First-principles data

Formula & Space group & Case & Functional & Remark & Calculated band gap [eV] & measured \\
\hline
C18H14O2Se2 & P-1 & biaxially strained by +1.5% in the (010) plane, cell otherwise fixed & HSE06+D3(BJ) & - & 1.2 & - \\
CsErZnSe3 & Cmcm & r2SCAN+rVV10 optimized structure & PBEsol with ACBN0's U's & 4f levels left out & 3.0 & optical gap = 2.56 eV (for the face normal to the 10.9 Å axis, at an unstated temperature, by optical absorption, on a single crystal) \\
phosphorus trifluoride (PF3) & Pc & non-spin-polarized & r2SCAN+rVV10 & - & 6.0 & - \\
WMoO6 & R3m & - & HSE06 hybrid DFT & - & 3.3 & - \\
CaMg3O4 & Pmmm & - & HSE06 hybrid DFT & - & 5.8 & - \\
FeCr2SeS3 & Cm & - & HSE06 hybrid DFT & - & 1.3 & - \\
orthorhombic cesium molybdate & - & - & HSE06 hybrid DFT & - & 6.2 & - \\
La2Ge & Pnma & - & r2SCAN meta-GGA & - & 0.0 & - \\